{"compound": "Mg2SnSiN4", "space_group": "I-42m, tetragonal", "method": "r2SCAN", "cell volume per atom [Å³/atom]": 12.1}
{"compound": "CsBrF", "space_group": "I4/mmm, tetragonal", "method": "r2SCAN+rVV10", "cell volume per atom [Å³/atom]": 29.8}
{"compound": "Sr3Ru4O12", "space_group": "I4/mmm", "method": "r2SCAN", "cell volume per atom [Å³/atom]": 12.4}
{"compound": "VFeSi2", "space_group": "P21", "method": "r2SCAN", "cell volume per atom [Å³/atom]": 12.2}
{"compound": "Ba3Zn", "space_group": "Cmcm, orthorhombic", "method": "r2SCAN+rVV10", "cell volume per atom [Å³/atom]": 48.1}
{"compound": "Cd2GaF7", "space_group": "C2/m, monoclinic", "method": "r2SCAN", "cell volume per atom [Å³/atom]": 12.4}
{"compound": "Ca3AlO", "space_group": "Pm-3m, cubic", "method": "r2SCAN", "cell volume per atom [Å³/atom]": 22.4}
{"compound": "Ag2BiGaS4", "space_group": "I-4, tetragonal", "method": "MACE-MPA-0 (machine-learned potential)", "cell volume per atom [Å³/atom]": 25.6}
{"compound": "Al3PAsSb", "space_group": "C222_1, orthorhombic", "method": "AM05", "cell volume per atom [Å³/atom]": 24.0}
{"compound": "NiCuAl", "space_group": "Cmcm, orthorhombic", "method": "r2SCAN", "cell volume per atom [Å³/atom]": 11.7}
{"compound": "OsSn2", "space_group": "I4/mcm, tetragonal", "system": "+3% uniaxial strain parallel to [100]", "method": "PBEsol", "cell volume per atom [Å³/atom]": 19.7}
{"compound": "Mg3TlN", "space_group": "Pm-3m, cubic", "method": "LDA", "cell volume per atom [Å³/atom]": 16.0}
{"compound": "CaMg3Bi2N6", "space_group": "P1, triclinic", "method": "PET-OMat-S (machine-learned potential)", "cell volume per atom [Å³/atom]": 15.8}
{"compound": "La3Ga2Si2", "space_group": "C2/m, monoclinic", "method": "r2SCAN", "cell volume per atom [Å³/atom]": 24.8}
{"compound": "gallium(III) telluride", "space_group": "Cc, monoclinic", "method": "r2SCAN+rVV10", "cell volume per atom [Å³/atom]": 31.2}
{"compound": "AgBiCdF6", "space_group": "P-6", "method": "r2SCAN", "cell volume per atom [Å³/atom]": 13.1}
{"compound": "BaNi3As3", "space_group": "Pm-3n, cubic", "method": "r2SCAN", "cell volume per atom [Å³/atom]": 19.6}
{"compound": "CaBiF5", "space_group": "P2_1/c, monoclinic", "method": "r2SCAN", "cell volume per atom [Å³/atom]": 14.8}
{"compound": "Al7Si16BC16N8", "space_group": "P3m1, trigonal", "method": "HSE06", "cell volume per atom [Å³/atom]": 10.1}
{"compound": "NbMoRuPt", "space_group": "Pmmm, orthorhombic", "method": "PET-MAD-S 1.6 (machine-learned potential)", "cell volume per atom [Å³/atom]": 15.3}
{"compound": "RbCa(CO3)2", "space_group": "C2/c, monoclinic", "method": "r2SCAN", "cell volume per atom [Å³/atom]": 14.4}
{"compound": "Li2PaI6", "space_group": "P-31c, trigonal", "method": "r2SCAN+rVV10", "cell volume per atom [Å³/atom]": 36.5}
{"compound": "CdZn3S4", "space_group": "R3m, rhombohedral", "method": "HSE06", "cell volume per atom [Å³/atom]": 21.3}
{"compound": "NbTeSe", "space_group": "R3m, rhombohedral", "method": "optB86b-vdW", "cell volume per atom [Å³/atom]": 24.1}
{"compound": "IrIn2O6", "space_group": "Pnnm, orthorhombic", "method": "r2SCAN+D3(BJ)-ATM", "cell volume per atom [Å³/atom]": 13.0}
{"compound": "Mg3Hf2In3", "space_group": "Pmmm, orthorhombic", "method": "r2SCAN", "cell volume per atom [Å³/atom]": 21.1}
{"compound": "MgRhSi", "space_group": "Pnma, orthorhombic", "method": "r2SCAN", "cell volume per atom [Å³/atom]": 15.3}
{"compound": "Sr3Ga2Ge2", "space_group": "C2/m, monoclinic", "method": "r2SCAN", "cell volume per atom [Å³/atom]": 27.8}
{"compound": "Nd2CuAlO6", "space_group": "P21/c", "method": "r2SCAN", "cell volume per atom [Å³/atom]": 11.1}
{"compound": "Cu9Al3Ge", "space_group": "P-43m, cubic", "method": "r2SCAN", "cell volume per atom [Å³/atom]": 12.5}
{"compound": "Bi4SiTe7", "space_group": "P-3m1, trigonal", "method": "r2SCAN+rVV10", "cell volume per atom [Å³/atom]": 33.1}
{"compound": "Cr5B3", "space_group": "I4/mcm", "system": "at 6 GPa", "experiment": "Cr5B3 (I4/mcm) at ambient pressure: volume = 9.91 Å³/atom (diffraction)", "method": "MACE-MPA-0 (machine-learned potential)", "cell volume per atom [Å³/atom]": 9.0}